Sc4BiSb3 (Pm-3m) by PET-OMAD-S (machine-learned potential) => mean linear thermal expansivity at 300 K 12.46 ppm/°C, mean Gruneisen parameter ⟨γ⟩ (300 K) 1.575, heat capacity C_p at 300 K 193.76 J/(mol K), absolute entropy at 298.15 K 293.84 J/(mol K)
tetragonal NaLaS4 (P4/nbm), element: Na by PBEsol, harmonic, at constant volume => PBEsol harmonic phonon heat capacity C_V at 298 K 137.4 J/(mol K)
tetragonal PdO (P42/mmc) by PET-OMAD-S (machine-learned potential) => min. optical phonon freq. at Γ (imag. as negative) 157.3 cm-1, mean linear thermal expansivity at 300 K 5.683 ppm/°C, linear thermal expansion coefficient perpendicular to the c axis at 300 K 5.342 ppm/°C, CTE ∥ c at 300 K 6.363 ppm/°C, mean Gruneisen parameter ⟨γ⟩ (300 K) 1.014, heat capacity C_p at 300 K 38.92 J/(mol K); vs observed: linear thermal expansion coefficient 7.7 10⁻⁶/K (tetragonal, along c, 293 to 1023 K), linear thermal expansion coefficient 6.7 10⁻⁶/K (tetragonal, along a, 293 to 1023 K), heat capacity 31.4 J/(mol K) (298 K)
ScNi2Ga (Fm-3m) by PET-OMAD-S (machine-learned potential) => min. optical phonon freq. at Γ (imag. as negative) 121.1 cm-1, mean linear thermal expansivity at 300 K 14.63 ppm/°C, mean Gruneisen parameter ⟨γ⟩ (300 K) 2.059, heat capacity C_p at 300 K 96.48 J/(mol K), absolute entropy at 298.15 K 133.08 J/(mol K)
orthorhombic lithium borohydride (LiBH4) (P2_12_12_1) by a learned potential, harmonic, at constant volume, on a structure that the potential relaxed and DFT didn't => constant-volume heat capacity C_V at 298 K (MLIP, harmonic approximation) 68.4 J/(mol K); vs observed: LiBH4 (Pnma): heat capacity 82.62 J/(mol K) (298.15 K, evaluated compilation)
tetragonal AgLi (I4_1/amd) by PET-OMAD-S (machine-learned potential) => min. optical phonon freq. at Γ (imag. as negative) 114.4 cm-1, mean linear thermal expansivity at 300 K 45.23 ppm/°C, mean Gruneisen parameter ⟨γ⟩ (300 K) 2.827, heat capacity C_p at 300 K 50.48 J/(mol K), absolute entropy at 298.15 K 64.22 J/(mol K)
tetragonal BeFeF4 (I4_1/amd) by a learned potential, harmonic, at constant volume, on a structure that the potential relaxed and DFT didn't => constant-volume heat capacity C_V at 298 K (MLIP, harmonic approximation) 114.0 J/(mol K)
KYPd2P2 (P63/mmc) by a learned potential, harmonic, at constant volume, on a structure that the potential relaxed and DFT didn't => constant-volume heat capacity C_V at 298 K (MLIP, harmonic approximation) 139.8 J/(mol K)
delafossite CuAlO2 (R-3m) by PET-OMAD-S (machine-learned potential) => absolute entropy at 298.15 K 67.36 J/(mol K); vs observed: standard entropy 67 J/(mol K) (298 K)
orthorhombic dicalcium silicide (Ca2Si) (Pnma) by DFT (PBEsol) => min. optical phonon freq. at Γ (imag. as negative) 94.74 cm-1, mean linear thermal expansivity at 300 K 15.28 ppm/°C, mean Gruneisen parameter ⟨γ⟩ (300 K) 1.144, heat capacity C_p at 300 K 71.46 J/(mol K), absolute entropy at 298.15 K 97.17 J/(mol K)
Sc3BSn (Pm-3m) by PET-OMAD-S (machine-learned potential) => min. optical phonon freq. at Γ (imag. as negative) 127.0 cm-1, mean linear thermal expansivity at 300 K 8.437 ppm/°C, mean Gruneisen parameter ⟨γ⟩ (300 K) 1.145, heat capacity C_p at 300 K 109.95 J/(mol K), absolute entropy at 298.15 K 139.50 J/(mol K)
trigonal KCoTe2 (P-3m1), element: Te by a learned potential, harmonic, on a structure that the potential relaxed and DFT didn't => upper-to-lower edge frequency ratio of the lowest phonon band gap (machine-learning potential, 1 if no gap) 1.28, E_ZP (ML potential) 26.3 meV per atom, vibrational entropy at 298 K from a machine-learning potential 149.6 J/(mol K), Te-projected average phonon frequency ⟨ω⟩ (ML potential) 115 cm-1, one-dimensional root-mean-square displacement of tellurium at 298 K (MLIP) 0.088 Å
monoclinic KBSe2 (C2/c), element: K by a learned potential, harmonic, at constant volume, on a structure that the potential relaxed and DFT didn't => constant-volume heat capacity C_V at 298 K (MLIP, harmonic approximation) 85.2 J/(mol K)
rhombohedral ZrTiN2 (R-3m) by DFT (PBEsol) => min. optical phonon freq. at Γ (imag. as negative) 178.6 cm-1, mean linear thermal expansivity at 300 K 6.800 ppm/°C, linear thermal expansion coefficient perpendicular to the c axis at 300 K 6.909 ppm/°C, CTE ∥ c at 300 K 6.584 ppm/°C, mean Gruneisen parameter ⟨γ⟩ (300 K) 1.844, heat capacity C_p at 300 K 78.40 J/(mol K)
antiperovskite Ca3NSb by PET-OMAD-S (machine-learned potential) => mean linear thermal expansivity at 300 K 12.71 ppm/°C, mean Gruneisen parameter ⟨γ⟩ (300 K) 1.346, heat capacity C_p at 300 K 114.90 J/(mol K), absolute entropy at 298.15 K 151.60 J/(mol K)
tetragonal cesium selenide (Cs2Se) (P4/nmm) by a learned potential, harmonic, at constant volume, on a structure that the potential relaxed and DFT didn't => constant-volume heat capacity C_V at 298 K (MLIP, harmonic approximation) 74.1 J/(mol K); vs observed: Cs2Se (phase not stated): heat capacity 76 J/(mol K) (powder, 298.15 K, from fit to data measured from 310 K, differential scanning calorimetry)
perovskite LiNiH3 by a learned potential, harmonic, at constant volume, on a structure that the potential relaxed and DFT didn't => constant-volume heat capacity C_V at 298 K (MLIP, harmonic approximation) 69.0 J/(mol K)
Li2CaPd3 (P6/mmm), element: Ca by PET-MAD, harmonic (on a structure that the potential relaxed and DFT didn't) => upper-to-lower edge frequency ratio of the lowest phonon band gap (machine-learning potential, 1 if no gap) 1.45, E_ZP (ML potential) 39.0 meV per atom, vibrational entropy at 298 K from a machine-learning potential 193.2 J/(mol K), constant-volume heat capacity C_V at 298 K (MLIP, harmonic approximation) 133.8 J/(mol K), Ca-projected average phonon frequency ⟨ω⟩ (ML potential) 130 cm-1, one-dimensional root-mean-square displacement of calcium at 298 K (MLIP) 0.125 Å
NaLaO2 (I41/amd) by PET-MAD, harmonic (on a structure that the potential relaxed and DFT didn't) => upper-to-lower edge frequency ratio of the lowest phonon band gap (machine-learning potential, 1 if no gap) 1, E_ZP (ML potential) 42.3 meV per atom, vibrational entropy at 298 K from a machine-learning potential 110.8 J/(mol K), constant-volume heat capacity C_V at 298 K (MLIP, harmonic approximation) 88.8 J/(mol K)
cubic K2NiH6 (Fm-3m) by PBEsol, harmonic => edge ratio ν_high/ν_low of the lowest-frequency vibrational band gap calculated with PBEsol (1 if no gap opens) 1.99, harmonic ZPVE at the GGA-PBEsol level 137.7 meV per atom, vibrational entropy at 298 K (PBEsol) 149.4 J/(mol K), PBEsol harmonic phonon heat capacity C_V at 298 K 119.7 J/(mol K)
rock-salt SrSe (Fm-3m) by DFT (PBE) => mean linear thermal expansivity at 300 K 15.58 ppm/°C, mean Gruneisen parameter ⟨γ⟩ (300 K) 1.498, heat capacity C_p at 300 K 49.64 J/(mol K), absolute entropy at 298.15 K 83.36 J/(mol K)
rhombohedral potassium hexafluoroarsenate (KAsF6) (R3m) by a learned potential, harmonic, at constant volume, on a structure that the potential relaxed and DFT didn't => constant-volume heat capacity C_V at 298 K (MLIP, harmonic approximation) 155.2 J/(mol K)
trigonal ScGaN2 (P3m1) by PET-OMAD-S (machine-learned potential) => min. optical phonon freq. at Γ (imag. as negative) 142.6 cm-1, mean linear thermal expansivity at 300 K 3.619 ppm/°C, mean Gruneisen parameter ⟨γ⟩ (300 K) 0.695, heat capacity C_p at 300 K 74.08 J/(mol K), absolute entropy at 298.15 K 70.36 J/(mol K)
O3-sodium cobalt oxide (NaCoO2) by PET-OMAD-S (machine-learned potential) => min. optical phonon freq. at Γ (imag. as negative) 195.8 cm-1, mean linear thermal expansivity at 300 K 8.710 ppm/°C, linear thermal expansion coefficient perpendicular to the c axis at 300 K 0.067 ppm/°C, CTE ∥ c at 300 K 26.00 ppm/°C, mean Gruneisen parameter ⟨γ⟩ (300 K) 1.162, heat capacity C_p at 300 K 75.72 J/(mol K); vs observed: linear thermal expansion coefficient 9.8 10⁻⁶/K (O3-type layered, powder, in the basal plane, 300 K, temperature-dependent synchrotron XRD), linear thermal expansion coefficient 17.1 10⁻⁶/K (O3-type layered, powder, along c, 300 K, temperature-dependent synchrotron XRD)
monoclinic rubidium dibromoiodide (RbIBr2) (C2/m) by a learned potential, harmonic, at constant volume, on a structure that the potential relaxed and DFT didn't => constant-volume heat capacity C_V at 298 K (MLIP, harmonic approximation) 98.0 J/(mol K)
cubic WRu2Al (Fm-3m) by PET-OMAD-S (machine-learned potential) => min. optical phonon freq. at Γ (imag. as negative) 157.5 cm-1, mean linear thermal expansivity at 300 K 8.258 ppm/°C, mean Gruneisen parameter ⟨γ⟩ (300 K) 2.338, heat capacity C_p at 300 K 94.04 J/(mol K), absolute entropy at 298.15 K 124.24 J/(mol K)
Pb3CdTe4 (R-3m) by PET-OMAD-S (machine-learned potential) => min. optical phonon freq. at Γ (imag. as negative) 38.22 cm-1, mean linear thermal expansivity at 300 K 22.30 ppm/°C, mean Gruneisen parameter ⟨γ⟩ (300 K) 2.191, heat capacity C_p at 300 K 206.08 J/(mol K), absolute entropy at 298.15 K 434.64 J/(mol K)
rock-salt tin telluride (SnTe) (Fm-3m) by DFT (PBEsol) => mean linear thermal expansivity at 300 K 18.33 ppm/°C, mean Gruneisen parameter ⟨γ⟩ (300 K) 1.999, heat capacity C_p at 300 K 50.82 J/(mol K), absolute entropy at 298.15 K 99.38 J/(mol K); vs observed: linear thermal expansion coefficient 21 10⁻⁶/K (cubic, 270 K), heat capacity 51.5 J/(mol K) (298.15 K), standard entropy 98.7 J/(mol K) (298 K)
cubic potassium telluride (K2Te) (Fm-3m) by PET-OMAD-S (machine-learned potential) => min. optical phonon freq. at Γ (imag. as negative) 103.1 cm-1, mean linear thermal expansivity at 300 K 24.33 ppm/°C, mean Gruneisen parameter ⟨γ⟩ (300 K) 1.059, heat capacity C_p at 300 K 75.33 J/(mol K), absolute entropy at 298.15 K 145.65 J/(mol K)
anti-Th3P4-type La4Bi3 by a learned potential, quasi-harmonic to first order, at constant pressure, on a structure that the potential relaxed and DFT didn't => C_p at 300 K (MLIP) 174.3 J/(mol K)
tetragonal Hf2Ge (I4/mcm) by PET-OMAD-S (machine-learned potential) => absolute entropy at 298.15 K 113.28 J/(mol K)
O3-NaRhO2 (R-3m) by DFT (PBEsol) => min. optical phonon freq. at Γ (imag. as negative) 175.1 cm-1, mean linear thermal expansivity at 300 K 11.12 ppm/°C, mean Gruneisen parameter ⟨γ⟩ (300 K) 1.374, heat capacity C_p at 300 K 78.88 J/(mol K), absolute entropy at 298.15 K 70.96 J/(mol K)